LDA gives AuC6F5 in Cmcm (remark: doubtful) a direction-averaged hole mass m_h (harmonic mean) of 0.677 m0.
LDA gives orthorhombic tungsten molybdenum sulfide W₃MoS₈ in Imm2, orthorhombic a direction-averaged hole mass m_h (harmonic mean) of 0.693 m0.
rev-vdW-DF2 gives rhombohedral Ca₂SCl₂ in R3̄m, rhombohedral a direction-averaged hole mass m_h (harmonic mean) of 0.973 m0, an arithmetic mean of the Voigt and Reuss shear moduli of 13.76 GPa, a polycrystalline Young's modulus (Hill) of 34.62 GPa, an elastic modulus C11 of 68.18 GPa and an elastic modulus C12 of 17.01 GPa.
HLE17 gives trigonal Zr₃S₂Se₄ in P3m1, trigonal a direction-averaged hole mass m_h (harmonic mean) of 0.349 m0.
r2SCAN-L predicts that SrZrTi2O7 in C2 (remark: doubtful) has a direction-averaged hole mass m_h (harmonic mean) of 3.302 m0.
r2SCAN+D3(BJ) predicts that triclinic Y₂Se₂S in P1̄, triclinic has a direction-averaged hole mass m_h (harmonic mean) of 0.585 m0.
r²SCAN gives Sc5CuS8 in F-43m a direction-averaged hole mass m_h (harmonic mean) of 1.242 m0.
LDA gives tetragonal Li₅PS in P4/mmm, tetragonal a direction-averaged hole mass m_h (harmonic mean) of 0.421 m0.
vdW-DF2 predicts that monoclinic C₂H₃N in P2₁/c, monoclinic (under an applied pressure of 6 GPa) has a direction-averaged hole mass m_h (harmonic mean) of 3.387 m0.
r²SCAN predicts that TiSn3S8 in R-3m (remark: doubtful) has a direction-averaged hole mass m_h (harmonic mean) of 0.983 m0.
EV93 predicts that monoclinic cesium gold copper arsenide Cs₄AuCuAs₂ in C2/m, monoclinic has a direction-averaged hole mass m_h (harmonic mean) of 1.204 m0.
GAM gives monoclinic Ge₂H₄O₂SSe in Pc, monoclinic a direction-averaged hole mass m_h (harmonic mean) of 1.151 m0.
PBEsol predicts that LiAlSe2 in R3m has a direction-averaged hole mass m_h (harmonic mean) of 0.629 m0.
TASK predicts that trigonal Ca₃S₂Te in P3̄m1, trigonal has a direction-averaged hole mass m_h (harmonic mean) of 0.535 m0.
PBEsol gives orthorhombic Al₅AsSb₄ in Imm2, orthorhombic a direction-averaged hole mass m_h (harmonic mean) of 0.306 m0, an arithmetic mean of the Voigt and Reuss shear moduli of 30.43 GPa, a polycrystalline Young's modulus (Hill) of 77.40 GPa, a polycrystalline Poisson's ratio ν (Hill average) of 0.272 and a Vickers hardness (empirical model) of 4.594 GPa.
GLLB-SC gives tetragonal Ga₂SiS in I4̄2d, tetragonal (remark: doubtful) a direction-averaged hole mass m_h (harmonic mean) of 0.619 m0.
r2SCAN+D3(BJ) predicts that C6H10F6N2Si in P2/c (remark: doubtful) has a direction-averaged hole mass m_h (harmonic mean) of 5.561 m0.
r2SCAN+D3(BJ) predicts that triclinic Zn₂AlSbSO₅ in P1, triclinic has a direction-averaged hole mass m_h (harmonic mean) of 1.161 m0.
LDA gives BaPdS2 in Cmcm (remark: doubtful) a direction-averaged hole mass m_h (harmonic mean) of 1.228 m0.
PBEsol predicts that orthorhombic Au₂K₂Se₃S in Amm2, orthorhombic has a direction-averaged hole mass m_h (harmonic mean) of 1.620 m0, an arithmetic mean of the Voigt and Reuss shear moduli of 11.54 GPa, a polycrystalline Young's modulus (Hill) of 29.89 GPa, a polycrystalline Poisson's ratio ν (Hill average) of 0.295 and a polycrystalline longitudinal sound velocity of 2.608 km s⁻¹.
HISS predicts that monoclinic C₄H₄O₂ in P2₁, monoclinic (remark: doubtful) has a direction-averaged hole mass m_h (harmonic mean) of 2.088 m0.
rVV10 gives triclinic C₅₆H₆₂Sn₂ in P1̄, triclinic (remark: doubtful) a direction-averaged hole mass m_h (harmonic mean) of 0.847 m0.
PBEsol predicts that Li2SiSe2S in Cmc21 has a direction-averaged hole mass m_h (harmonic mean) of 0.788 m0.
r2SCAN+D3(BJ)-ATM gives trigonal Ta₂K₃AsO₉ in P3̄m1, trigonal (remark: doubtful) a direction-averaged hole mass m_h (harmonic mean) of 1.382 m0.
r2SCAN+D4 gives BaCa3SbTe2Cl in Immm a direction-averaged hole mass m_h (harmonic mean) of 0.359 m0.
MGGAC gives a freestanding sheet of monoclinic tin zirconium bromide SnZrBr₆ in C2/m, monoclinic (1L) a direction-averaged hole mass m_h (harmonic mean) of 0.313 m0.
r2SCAN+D4 gives triclinic C₈H₉FN₂O₃ in P1̄, triclinic (remark: doubtful) a direction-averaged hole mass m_h (harmonic mean) of 2.850 m0.
When ZrS3 (P21/m) at ambient pressure is measured, the hole mass is 0.49 m_e (along a, nano-ARPES). GFN1-xTB (tight binding) predicts that orthorhombic zirconium sulfide ZrS₃ in Cmcm, orthorhombic (under an applied pressure of 4.5 GPa) (remark: doubtful: it relaxed to a cell whose proportions differ from the given one's by over 8%) has a direction-averaged hole mass m_h (harmonic mean) of 1.629 m0.
r2SCAN+D3(BJ) gives C18H4Cl4As4S4 in P-1 (+3% uniaxial strain along [001], other dimensions held) (remark: doubtful) a direction-averaged hole mass m_h (harmonic mean) of 2.946 m0.
PBEsol gives monoclinic Li₃SbSeS₃ in Cm, monoclinic (remark: doubtful) a direction-averaged hole mass m_h (harmonic mean) of 1.618 m0.
PBEsol predicts that monoclinic SnTi₂PbSrO₈ in Cm, monoclinic (remark: doubtful) has a direction-averaged hole mass m_h (harmonic mean) of 0.936 m0.
PBEsol gives orthorhombic magnesium cadmium zinc oxide MgCd₂ZnO₄ in Amm2, orthorhombic a direction-averaged hole mass m_h (harmonic mean) of 0.273 m0, an arithmetic mean of the Voigt and Reuss shear moduli of 26.70 GPa, a polycrystalline Young's modulus (Hill) of 74.43 GPa, a polycrystalline Poisson's ratio ν (Hill average) of 0.394 and a polycrystalline longitudinal sound velocity of 5.180 km s⁻¹.